Computed values

lanthanum monosilicide [Cmcm, No. 63] by DFT-r2SCAN (remark: the magnetic order is undecided) → largest site-resolved magnetic moment 0.07 μB, spontaneous magnetization 0.03 T, unsigned degree of spin polarisation at EF 19 %
Mn2BaGe2 [I4/mmm, No. 139] by DFT-r2SCAN → largest site-resolved magnetic moment 3.93 μB, spontaneous magnetization 0.00 T, unsigned degree of spin polarisation at EF 0.00 %, energy advantage of parallel spin alignment over the best alternative arrangement -92 meV per magnetic atom; vs observed: ordered moment = 3.6 μB (for Mn, 2 K, neutron diffraction)
SmCr2Si2 [P4/nmm] by DFT-r2SCAN (remark: 4f moments left out) → largest site-resolved magnetic moment 3.27 μB, spontaneous magnetization 0.00 T, unsigned degree of spin polarisation at EF 0.00 %, energy advantage of parallel spin alignment over the best alternative arrangement -74 meV per magnetic atom
V3FeN4 [P63/mmc, No. 194] by DFT-r2SCAN (remark: the magnetic order is undecided) → largest site-resolved magnetic moment 2.59 μB, spontaneous magnetization 0.46 T, unsigned degree of spin polarisation at EF 25 %, energy advantage of parallel spin alignment over the best alternative arrangement 2 meV per magnetic atom
chromium(III) tantalate [P2/m, No. 10] by r²SCAN+U → largest site-resolved magnetic moment 2.47 μB, spontaneous magnetization 0.00 T, energy advantage of parallel spin alignment over the best alternative arrangement -1 meV per magnetic atom
Sn4FeMg [I4/mcm, No. 140] by DFT-r2SCAN → largest site-resolved magnetic moment 2.48 μB, spontaneous magnetization 0.00 T, unsigned degree of spin polarisation at EF 0.00 %, energy advantage of parallel spin alignment over the best alternative arrangement -183 meV per magnetic atom
Ti2MnO6 [I41md, No. 109] by r²SCAN+U → largest site-resolved magnetic moment 2.61 μB, spontaneous magnetization 0.00 T, energy advantage of parallel spin alignment over the best alternative arrangement -4 meV per magnetic atom
FeGeTe3 [R3m, No. 160] by r²SCAN+rVV10 → largest site-resolved magnetic moment 2.75 μB, spontaneous magnetization 0.00 T, unsigned degree of spin polarisation at EF 0.00 %, energy advantage of parallel spin alignment over the best alternative arrangement -68 meV per magnetic atom
TiMnTe2 [P-3m1, No. 164] by r²SCAN+rVV10 → largest site-resolved magnetic moment 4.23 μB, spontaneous magnetization 0.00 T, unsigned degree of spin polarisation at EF 0.00 %, energy advantage of parallel spin alignment over the best alternative arrangement -30 meV per magnetic atom
CeRhIn [P-62m] by DFT-r2SCAN (remark: the magnetic order is undecided) → largest site-resolved magnetic moment 0.84 μB, spontaneous magnetization 0.16 T, unsigned degree of spin polarisation at EF 52 %, energy advantage of parallel spin alignment over the best alternative arrangement 1 meV per magnetic atom
MnW2B4 [Immm, No. 71] by DFT-PBEsol → largest site-resolved magnetic moment 1.74 μB, spontaneous magnetization 0.32 T, unsigned degree of spin polarisation at EF 10 %, energy advantage of parallel spin alignment over the best alternative arrangement 7 meV per magnetic atom
Co8Mn7CrS16 [P2] by DFT-r2SCAN → largest site-resolved magnetic moment 4.06 μB, spontaneous magnetization 0.28 T, energy advantage of parallel spin alignment over the best alternative arrangement -232 meV per magnetic atom
Fe5O8 [Cmc21, No. 36] by DFT-r2SCAN → largest site-resolved magnetic moment 3.72 μB, spontaneous magnetization 0.00 T, energy advantage of parallel spin alignment over the best alternative arrangement -276 meV per magnetic atom
Rh4FeCa2B4 [Fmmm, No. 69] by DFT-r2SCAN → largest site-resolved magnetic moment 2.09 μB, spontaneous magnetization 0.00 T, unsigned degree of spin polarisation at EF 0.00 %, energy advantage of parallel spin alignment over the best alternative arrangement -30 meV per magnetic atom
Mn2Li4Si3O10 [C2/c, No. 15] by r²SCAN+U → largest site-resolved magnetic moment 4.17 μB, spontaneous magnetization 0.00 T, energy advantage of parallel spin alignment over the best alternative arrangement -2 meV per magnetic atom
Sc5C [R-3m, No. 166] by DFT-r2SCAN (remark: the magnetic order is undecided) → largest site-resolved magnetic moment 0.66 μB, spontaneous magnetization 0.21 T, unsigned degree of spin polarisation at EF 6 %, energy advantage of parallel spin alignment over the best alternative arrangement 2 meV per magnetic atom
Li7O2 [I4/mmm, No. 139] by DFT-r2SCAN (remark: the magnetic order is undecided) → largest site-resolved magnetic moment 0.05 μB, spontaneous magnetization 0.11 T, unsigned degree of spin polarisation at EF 100 %
ScFeGeSe5 [P21/m, No. 11] by r²SCAN+rVV10 → largest site-resolved magnetic moment 3.33 μB, spontaneous magnetization 0.00 T, energy advantage of parallel spin alignment over the best alternative arrangement -313 meV per magnetic atom
CoFeCa2B2 [P-4m2, No. 115] by DFT-r2SCAN (remark: the magnetic order is undecided) → largest site-resolved magnetic moment 1.02 μB, spontaneous magnetization 0.00 T, unsigned degree of spin polarisation at EF 0.00 %, energy advantage of parallel spin alignment over the best alternative arrangement -4 meV per magnetic atom
BaVO3 [Pm-3m] by DFT-r2SCAN → largest site-resolved magnetic moment 0.87 μB, spontaneous magnetization 0.19 T, unsigned degree of spin polarisation at EF 100 %, energy advantage of parallel spin alignment over the best alternative arrangement 13 meV per magnetic atom
VLi2O3 [C2/m, No. 12] by r²SCANh → largest site-resolved magnetic moment 0.77 μB, spontaneous magnetization 0.00 T, energy advantage of parallel spin alignment over the best alternative arrangement -10 meV per magnetic atom
Mn2TiO6 [P-31m] by DFT-r2SCAN → largest site-resolved magnetic moment 2.41 μB, spontaneous magnetization 0.00 T, energy advantage of parallel spin alignment over the best alternative arrangement -20 meV per magnetic atom
CuCo6Fe [Fm-3m, No. 225] by DFT-r2SCAN → largest site-resolved magnetic moment 2.91 μB, spontaneous magnetization 1.82 T, unsigned degree of spin polarisation at EF 62 %, energy advantage of parallel spin alignment over the best alternative arrangement 131 meV per magnetic atom
MnHf [Pm-3m, No. 221] by DFT-r2SCAN → largest site-resolved magnetic moment 3.29 μB, spontaneous magnetization 0.78 T, unsigned degree of spin polarisation at EF 59 %, energy advantage of parallel spin alignment over the best alternative arrangement 4.3 meV per magnetic atom